First-principles data

hybrid DFT (HSE06) predicts that Ru₃VNbGe₂ (R3m, No. 160) has a calculated energy gap of 0.69 eV.
Experiment gives LuPO4 (I41/amd) a formation enthalpy of -1956 kJ/mol (powder, 298.15 K, oxide-melt solution calorimetry). DFT (LDA) gives zircon-type LuPO4 (I41/amd) an E_form of -3.37 eV per atom.
r2SCAN+rVV10 predicts that BaAsS₃ (P2₁/c, No. 14) (calculated at 600 K) has a phonon thermal conductivity along the a axis of 0.61 W m-1 K-1, a b-axis lattice thermal conductivity of 0.66 W m-1 K-1 and a lattice thermal conductivity along the c axis of 0.88 W m-1 K-1.
GW (G₀W₀@r2SCAN) predicts that Rb2WO4 (C2/m) has a calculated Eg^dir of 7.47 eV, a quasiparticle weight at the valence band maximum of 0.78, a Z_CBM of 0.87, a calculated SOC-corrected band gap of 7.31 eV and a calculated minimum vertical band gap in the presence of SOC of 7.47 eV.
DFT (r2SCAN) predicts that 6H-perovskite CaBa₃Sb₂O₉ has an electron effective mass at 20° from the c axis of 0.42 m₀, an electron effective mass along the b axis of 0.50 m₀ and an effective electron mass at 20° to the a* axis of 0.52 m₀.
DFT (r2SCAN) predicts that Lu3ZrAs4 (Cmmm) (on the lattice of Y3ZrAs4) has an incompressibility of 76 GPa.
DFT-PBEsol predicts that Ag₆SbPSe₆ (R3, No. 146) has an E_form of -0.06 eV per atom.
PBEsol+D3(BJ) predicts that LaAuCuGa2 (P4/nmm) (-0.5% biaxial strain in the (001) plane) has an electronic DOS in a window of about ±0.2 eV centered on the Fermi energy of 0.594 states/eV per atom.
r2SCAN+rVV10 gives Ti17N18 (P3m1) an E_form of -1.92 eV per atom.
AM05 predicts that CuAsSe₄ (I4₁md, No. 109) (remark: doubtful: it includes the strain energy of another functional's geometry) has a ΔE relative to C2/m of 195.3 meV/atom.
DFT-PBEsol gives ZrTaC2 (R-3m) a basal-plane ρλ of 10.83 10⁻¹⁶ Ω m² and a ρλ along the c-axis of 9.643 10⁻¹⁶ Ω m².
r2SCAN + SOC predicts that Rb₂H₂Se (C2/c, No. 15) has a valence-band spin splitting of 0.00 meV, a valence-band spin-splitting coefficient α of 0.00 eV Å, a conduction-band spin splitting of 0.00 meV and a conduction-band spin-splitting coefficient α of 0.00 eV Å.